{"formula": "MgAl2O4 (magnesium aluminate)", "sg": "P3m1", "xc": "HSE", "calculated bandgap [eV]": 6.7}
{"formula": "Lu0.2In1.8Si2O7", "sg": "C2/m", "case": "random alloy", "xc": "HSE", "calculated bandgap [eV]": 4.8}
{"formula": "BaMn2As2 (barium manganese arsenide)", "sg": "I4/mmm", "lab value": "band gap = 0.86 eV (single crystal, infrared transmission)", "xc": "HSE", "calculated bandgap [eV]": 1.1}
{"formula": "PbC2Si5", "sg": "Cm", "xc": "HSE", "calculated bandgap [eV]": 0.0}